First-principles data

Zn4AlGa3P4O4 (P1) was studied in DFT-PBEsol, where its CBM effective mass equals 0.16 m_0. The (100) surface plane of stishovite (silica) (8.4 Å film) was studied in DFT-HSE06, where its theoretical E$_{gap}$ equals 6.81 eV. When bulk SiO2 (P42/mnm) is measured, the optical gap is 8.75 eV (single crystal, 290 K, optical absorption threshold). Within DFT-r2SCAN, hexagonal ScCuAl (P$\bar{6}$2m) is found to have an optical reflectivity R at 450 nm of 58 %, an optical reflectivity R at 550 nm of 54 %, an optical reflectivity R at 633 nm of 54 % and an optical reflectivity R at 650 nm of 55 %. Within DFT-r2SCAN, orthorhombic Sr$_{2}$IrSi (Amm2) is found to have a density of states at the Fermi energy of 0.44 per eV per atom. trigonal In$_{3}$PSb$_{2}$ (P3m1) was studied in PET-OMat-S+D3(BJ) (machine-learned potential), where its lowest Γ-point phonon frequency excluding acoustic modes (imaginary reported as negative) equals 16.59 1/cm. Within r2SCAN+rVV10, cubic Cd$_{3}$BeTe$_{4}$ (P$\bar{4}$3m) is found to have a theoretical E$_{gap}$ of 1.70 eV. Within r2SCAN+rVV10, orthorhombic C$_{6}$H$_{4}$Cl$_{2}$N$_{2}$NiS (Pmma) is found to have a F$_{vib}$ including zero-point energy at 50 K of 163 meV/atom, a F$_{vib}$ including zero-point energy at 100 K of 162 meV/atom, a F$_{vib}$ including zero-point energy at 200 K of 155 meV/atom, a F$_{vib}$ including zero-point energy at 298 K of 143 meV/atom, a F$_{vib}$ including zero-point energy at 600 K of 83 meV/atom and a F$_{vib}$ including zero-point energy at 1000 K of -38 meV/atom. IrSi/Si(110), with Al segregation was studied in DFT-r2SCAN, where its interface energy equals 0.87 J m⁻². cubic RbKZnSe (F$\bar{4}$3m) was studied in AM05+U, where its hole conductivity effective mass (directional harmonic mean) equals 0.634 m_0, its isotropic shear modulus μ (Hill approximation) equals 8.89 GPa, its Young's modulus E in the Hill approximation equals 22.36 GPa, its single-crystal elastic constant C11 equals 23.97 GPa and its single-crystal elastic constant C12 equals 11.05 GPa. Within DFT-r2SCAN, MoMnPt6 (P4/mmm) is found to have a Re(ε) at 633 nm of -2.0 and an imaginary part of the dielectric constant at a wavelength of 633 nm of 39. Within r2SCAN with HSE06 band edges, a Sn antisite on the Sr site (Sn$_\text{Sr}$) in trigonal SrSnTeO$_{6}$ (P312) (in the growth that favours it most) (remark: further charges may be stable) is found to have a midgap formation energy of 2.34 eV. Within r2SCAN+D4, tetragonal ordered MgSe$_{0.4}$Te$_{0.6}$ (I$\bar{4}$m2) (remark: without LO-TO splitting) is found to have a maximum zone-center phonon frequency (no LO-TO splitting) of 306 1/cm. Within RS-DDH, CuSiO3 (Pmma) (+1% biaxial strain in the (001) plane, other dimensions held) (remark: not the ground state) is found to have a theoretical E$_{gap}$ of 4.70 eV. When unstrained CuSiO3 (dehydrated dioptase, R-3) is measured, the band gap is 3.52 eV (powder, 300 K, UV-VIS reflectance). monoclinic Sc$_{2}$Hf$_{6}$Zr (C2/m) was studied in DFT-r2SCAN, where its mean Bader charge on scandium atoms equals 1.11 e, its mean Bader charge on hafnium atoms equals -0.37 e and its mean Bader charge on zirconium atoms equals -0.01 e. tetragonal MnRh$_{6}$Pt (P4/mmm) was studied in DFT-r2SCAN, where its theoretical band gap with SOC equals 0.00 eV. Within r2SCAN+rVV10, triclinic C$_{20}$H$_{31}$N$_{8}$O$_{11}$V$_{3}$Zn$_{2}$ (P1) is found to have a convex hull distance ΔE$_{hull}$ of 135 meV/atom, a cohesive energy (E$_{coh}$) of 4.76 eV/atom and a density of 1.98 g cm⁻³. TiSiC2 (P-4m2) was studied in DFT-r2SCAN, where its theoretical direct band gap equals 0.817 eV. amorphous Ti$_{55}$La$_{27}$Nb$_{18}$ was studied in DFT-r2SCAN (remark: a learned potential made the glass; the alloy has partly unmixed), where its harmonic specific heat at 100 K equals 0.220 J/(g K), its harmonic specific heat at 150 K equals 0.261 J/(g K), its harmonic specific heat at 200 K equals 0.280 J/(g K), its harmonic specific heat at 250 K equals 0.290 J/(g K), its harmonic specific heat at room temperature equals 0.296 J/(g K) and its harmonic specific heat at 400 K equals 0.302 J/(g K). orthorhombic CaAu$_{4}$Si$_{2}$ (Cmmm) was studied in DFT-r2SCAN, where its plasma frequency equals 6.05 eV, its root-mean-square Fermi velocity equals 8.35 ×10⁵ m/s, its ρ$_{0λ}$ product equals 12.1 ×10⁻¹⁶ Ω m², its plasma frequency along the direction where it is lowest equals 5.67 eV, its maximum plasma frequency equals 6.35 eV and its product of resistivity and electron mean free path along the most favourable axis equals 11.6 ×10⁻¹⁶ Ω m². monoclinic K$_{3}$PaCl$_{7}$ (Cm) was studied in r2SCAN+rVV10, where its shortest Pa–Cl bond length equals 2.67 Å and its shortest K–Cl bond length equals 3.00 Å. monoclinic Hf$_{2}$AgGa$_{3}$ (Cm) was studied in DFT-r2SCAN, where its Re(ε) at 633 nm equals 5.1 and its imaginary part of the dielectric constant at a wavelength of 633 nm equals 20. chalcopyrite BeSnP$_{2}$(110) was studied in the study of adsorption in HSE06 (starting from r2SCAN's structures), where its E$_{ads}$(O) from HSE06 equals 0.12 eV, its E$_{ads}$(S) from HSE06 equals -0.28 eV and its difference in adsorption energies (O minus S) at the HSE06 level equals 0.41 eV. Within r2SCAN+rVV10 with HSE06 band edges, Sb(0001) on baddeleyite-type ZrO$_{2}$($\bar{1}$11) is found to have a Schottky barrier to the conduction band of 1.52 eV. rhombohedral Sc$_{3}$InAlN$_{5}$ (R3m) was studied in MS2, where its CBM effective mass equals 0.48 m_0. orthorhombic YSc$_{2}$Te$_{4}$ (Cmcm) was studied in r2SCAN+rVV10, where its plasma frequency equals 1.91 eV, its root-mean-square Fermi velocity equals 2.64 ×10⁵ m/s, its ρ$_{0λ}$ product equals 44.0 ×10⁻¹⁶ Ω m², its plasma frequency along the direction where it is lowest equals 1.24 eV, its maximum plasma frequency equals 2.69 eV and its product of resistivity and electron mean free path along the most favourable axis equals 24.5 ×10⁻¹⁶ Ω m². rhombohedral lithium bismuthate (LiBiO$_{3}$) (R3c) was studied in PBE0, where its theoretical widest gap in the density of states around E$_{F}$ equals 2.512 eV and its theoretical energy gap between occupied and unoccupied states equals 2.512 eV. In experiments on LiBiO3 (Pccn), the optical gap is 1.8 eV (diffuse reflectance). orthorhombic AuGa (Cmcm) was studied in DFT-r2SCAN, where its absorptive part of the interband relative permittivity at 0.5 eV equals 25, its absorptive part of the interband relative permittivity at 0.75 eV equals 29, its absorptive part of the interband relative permittivity at 1 eV equals 27, its absorptive part of the interband relative permittivity at 1.25 eV equals 25, its absorptive part of the interband relative permittivity at 1.5 eV equals 22 and its absorptive part of the interband relative permittivity at 2 eV equals 21. Within DFT-r2SCAN, rhombohedral YAg(SeO$_{4}$)$_{2}$ (R$\bar{3}$) is found to have an electron effective mass in the ab plane of 0.48 m_0 and an electron effective mass along c of 0.56 m_0. Within DFT-r2SCAN, titanium dioxide-II (+2.4% uniaxial strain along [010], other dimensions held) is found to have a lowest Γ-point phonon frequency excluding acoustic modes (imaginary reported as negative) of 133.7 1/cm, a mean electronic dielectric constant ε$_{∞}$ of 6.632 and a long-wavelength index of refraction (isotropic average) of 2.575. In the lab, unstrained TiO2 (anatase, I41/amd) shows a refractive index of 2.55 (visible). In the lab, unstrained TiO2 (rutile, P42/mnm) shows an electronic permittivity of 7.3 (square of refractive index). Within DFT-r2SCAN, orthorhombic TiV$_{3}$Ru$_{4}$ (Pmmm) is found to have a lightness (L*) of 81, a CIELAB a* of 1, a yellowness (b*) of -4 and a chroma C* of 4. Within r2SCAN+rVV10, Sr3PbTe4 (Pmmm) is found to have a mean Bader charge on strontium atoms of 1.48 e, a mean Bader charge on lead atoms of 0.82 e and a mean Bader charge on tellurium atoms of -1.32 e. C4H2N10O7 (Pc) (at 6 GPa) was studied in SOGGA11, where its hole conductivity effective mass (directional harmonic mean) equals 3.257 m_0.